formula & space group & functional & remark & result & measured \\
\hline
V$_6$FeCo & P4/mmm, No. 123 & DFT-r2SCAN & - & elastic constant (C11) 266 GPa; elastic constant (C12) 144 GPa; elastic constant (C13) 82.2 GPa; elastic constant (C33) 306 GPa; elastic constant (C44) 60.0 GPa; elastic constant (C66) 110 GPa & - \\
YMg3Cu2 & P63/mmc & DFT-r2SCAN & - & elastic constant (C11) 102 GPa; elastic constant (C12) 47.6 GPa; elastic constant (C13) 38.9 GPa; elastic constant (C33) 91.6 GPa; elastic constant (C44) 24.2 GPa & - \\
UB$_4$O$_8$ & C2/c, No. 15 & r2SCAN+U & - & elastic constant (C46) 13.6 GPa & - \\
Zr$_3$NiIr$_2$ZnAl$_2$ & Amm2, No. 38 & DFT-r2SCAN & - & elastic constant (C44) 70.8 GPa; elastic constant (C55) 96.0 GPa; elastic constant (C66) 94.6 GPa & - \\
VO$_2$ & Cc, No. 9 & r2SCAN+U & - & elastic constant (C11) 147 GPa; elastic constant (C12) 85.8 GPa; elastic constant (C13) 49.9 GPa; elastic constant (C22) 281 GPa; elastic constant (C23) 81.9 GPa; elastic constant (C33) 217 GPa & - \\
La$_4$SbAs$_2$Se & P2/m, No. 10 & r2SCAN+rVV10 & - & elastic constant (C46) 20.8 GPa & - \\
Y$_2$ScIn$_3$Se$_6$ & C2/m, No. 12 & r2SCAN+rVV10 & - & elastic constant (C44) 27.0 GPa; elastic constant (C55) 27.1 GPa; elastic constant (C66) 29.1 GPa; elastic constant (C15) -10.7 GPa; elastic constant (C25) 10.9 GPa; elastic constant (C35) 0.2 GPa & - \\
Cr$_2$Te$_4$O$_{11}$ & P2$_1$/c, No. 14 & r2SCAN+U & - & elastic constant (C44) 52.2 GPa; elastic constant (C55) 32.0 GPa; elastic constant (C66) 29.2 GPa; elastic constant (C15) 4.6 GPa; elastic constant (C25) -6.5 GPa; elastic constant (C35) -17.4 GPa & - \\
Pb$_2$(CO$_3$)Cl$_2$ & P4/mbm, No. 127 & DFT-r2SCAN & - & elastic constant (C11) 74.2 GPa; elastic constant (C12) 41.0 GPa; elastic constant (C13) 24.3 GPa; elastic constant (C33) 88.5 GPa; elastic constant (C44) 11.1 GPa; elastic constant (C66) 25.8 GPa & - \\
K$_3$Pb$_2$Cl$_8$ & P-1, No. 2 & r2SCAN+rVV10 & - & elastic constant (C44) 4.1 GPa; elastic constant (C55) 5.5 GPa; elastic constant (C66) 7.9 GPa; elastic constant (C14) -1.6 GPa; elastic constant (C15) -0.2 GPa; elastic constant (C16) 0.5 GPa & - \\
C18H16MnN5O4 & P-1 & r2SCAN+rVV10 & - & elastic constant (C11) 23.5 GPa; elastic constant (C12) 14.9 GPa; elastic constant (C13) 11.0 GPa; elastic constant (C22) 27.4 GPa; elastic constant (C23) 5.3 GPa; elastic constant (C33) 35.7 GPa & - \\
CuAu4Sn & Pmmm & DFT-r2SCAN & elastically unstable & elastic constant (C44) 24.7 GPa; elastic constant (C55) -5.6 GPa; elastic constant (C66) 27.6 GPa & - \\
Mo$_3$Sb$_7$ & Im-3m, No. 229 & DFT-r2SCAN & - & elastic constant (C11) 176 GPa; elastic constant (C12) 86.1 GPa; elastic constant (C44) 65.7 GPa & C11 = 172 GPa (cubic, single crystal, 300 K, inelastic x-ray scattering group velocities), C12 = 83 GPa (cubic, single crystal, 300 K, inelastic x-ray scattering group velocities), C44 = 68 GPa (300 K, resonant ultrasound spectroscopy) \\
Mg$_5$Zn$_4$Al$_4$ & I4/m, No. 87 & DFT-r2SCAN & - & elastic constant (C11) 91.7 GPa; elastic constant (C12) 33.7 GPa; elastic constant (C13) 55.4 GPa; elastic constant (C33) 86.6 GPa; elastic constant (C44) 30.2 GPa; elastic constant (C66) 25.2 GPa & - \\
Mg$_2$Ni & I4/mcm, No. 140 & DFT-r2SCAN & - & elastic constant (C11) 102 GPa; elastic constant (C12) 64.6 GPa; elastic constant (C13) 39.5 GPa; elastic constant (C33) 118 GPa; elastic constant (C44) 34.8 GPa; elastic constant (C66) 48.9 GPa & - \\
MnSn2(BO3)2 & C2/m & r2SCAN+U+rVV10 & - & elastic constant (C11) 91.7 GPa; elastic constant (C12) 21.5 GPa; elastic constant (C13) 20.1 GPa; elastic constant (C22) 127 GPa; elastic constant (C23) 9.7 GPa; elastic constant (C33) 42.2 GPa & - \\